formula; space group; system; experimental value; method; remark; result
F3OW; P2_12_12_1; -; -; r2SCAN+U; -; "elastic modulus c44 36.0 GPa; elastic modulus c55 40.4 GPa; elastic modulus c66 24.3 GPa"
Pb8S5SeTe2; P2/m; neutral Se-on-Pb antisite (next to 4 S and 2 Te), 32-atom cell; -; vdW-DF; -; "calculated widest gap in the density of states around E_F 0.568 eV; calculated highest occupied to lowest unoccupied eigenvalue gap 0.568 eV"
Bi2Sc2SeTe; P4mm; -; -; PET-OMAD-S (machine-learned potential); -; formation energy from the elements -0.8 eV/atom
CrO24P6Ti3V2; R3; -; -; r2SCAN+U; -; "avg. Bader charge (Cr) 2.01 e; avg. Bader charge (Ti) 2.37 e; avg. Bader charge (V) 1.63 e; avg. Bader charge (P) 3.91 e; avg. Bader charge (O) -1.49 e"
As2K; C2/m; -; As2K (phase not stated): formation enthalpy = -127.2 kJ/mol (298 K); LDA; doubtful: it includes the strain energy of another functional's geometry; formation energy from the elements -0.3 eV/atom
Ca2BiVO6; Cmc21; -; -; r²SCAN; -; "root mean square displacement (RMSD) of V along the crystallographic a axis at 298 K 0.089 Å; RMS atomic displacement (V, b axis, 298 K) 0.083 Å; u_rms of V along c at 298 K 0.072 Å; root mean square displacement (RMSD) of O along the crystallographic a axis at 298 K 0.109 Å; RMS atomic displacement (O, b axis, 298 K) 0.112 Å; u_rms of O along c at 298 K 0.097 Å"
BrCl5IrRb2; I4mm; -; -; r2SCAN+rVV10; -; "Ir 5d partial density of states at the Fermi level per eV per Ir atom 3.31; Br 4p partial density of states at the Fermi level per eV per Br atom 0.50; Cl 3p partial density of states at the Fermi level per eV per Cl atom 0.41"
HfCrAl; Amm2; -; -; r²SCAN; -; "DOS(E_F) (with SOC) 0.65 per eV per atom; binding energy per atom relative to free atoms (SOC included) 4.62 eV/atom"
LaP3Sr3(210); P2_13; SrLa termination above P, from the bulk band edges; -; r2SCAN+rVV10; -; valence band maximum below the vacuum level 3.2 eV
SrPd5As2; Immm; -; -; r²SCAN; -; "bare conduction-electron plasma energy E_p 3.26 eV; lowest principal unscreened plasma frequency 2.93 eV; energy of the lowest-lying plasmon 14.44 eV; −Re(ε)/Im(ε) at a wavelength of 633 nm 0.03; solar energy absorption of an opaque layer 45 %; fraction of daylight transmitted by a 10-nm-thick film 34 %"
Mg2YSbO6; R3; +1.2% shear strain between [0001] and [1-100]; -; r²SCAN; -; calculated lowest direct band-gap energy E_dir 4.417 eV
HInO4Se; P-1; Zr_In center, site multiplicity 2, Wyckoff letter i, coordinates 0.31, 0.69, 0.49; -; r2SCAN with HSE06 band edges; -; emission FWHM at 300 K for hole capture in charge state -1 0.81 eV
AsIn4P2Sb; I-4; -; -; PET-OMat-S (machine-learned potential); -; K_0 49 GPa
BaCa2LaPt; P4/mmm; -; -; r²SCAN; -; "volume-normalised absorption cross-section of a small spherical particle in water over 400–700 nm 33 μm²/μm³; volume-normalised absorption cross-section of a small spherical particle in water over 700–1350 nm 8.2 μm²/μm³"
Heusler Co2SiTi; -; -; saturation moment per atom = 0.49 μB (L2_1 Heusler, 5 K, SQUID magnetometry); revPBE+D3; -; magnetization M 0.5 μB per atom
copper(II) metasilicate (CuSiO3); Pnma; -; -; r2SCAN+U; -; magnetization M 0.0 μB per atom
Ca2Pd15Sr2; R-3m; -; -; r²SCAN; -; atomic volume 18 Å3/atom
NiPtSi; Pnma; -; -; r²SCAN; -; "Ni 3d partial density of states at the Fermi level per eV per Ni atom 0.67; Pt 5d partial density of states at the Fermi level per eV per Pt atom 0.34; Si 3p partial density of states at the Fermi level per eV per Si atom 0.37"
WPd4Ag; Pmmm; -; -; BEEF-vdW; -; calculated energy gap 0.0 eV
Ba2PdSr3; Immm; under biaxial strain of -1.6% in the (001) plane; -; PET-OMAD-S (machine-learned potential); without LO-TO splitting; top zone-centre optical mode 150 cm⁻¹
O7Si2SrZr; C2; -; -; r²SCAN; -; "nearest-neighbour Si–O distance 1.61 Å; nearest-neighbour Zr–O distance 2.06 Å; nearest-neighbour Sr–O distance 2.40 Å"
BaB4O7; Pmn21; -; -; r²SCAN; -; "elastic modulus c44 114 GPa; elastic modulus c55 142 GPa; elastic modulus c66 146 GPa"
La7Te8; Fm-3m; -; -; r2SCAN with the coupling to phonons; -; r2SCAN Sommerfeld coefficient 22.75 mJ/(mol K²)
AuCl6CuK2; I4/mmm; -; -; r2SCAN+rVV10; -; "hull distance 20 meV/atom; cohesive energy of the solid 3.08 eV/atom; ρ_calc 3.67 g cm⁻³; formation energy per atom including spin-orbit coupling -1.314 eV/atom"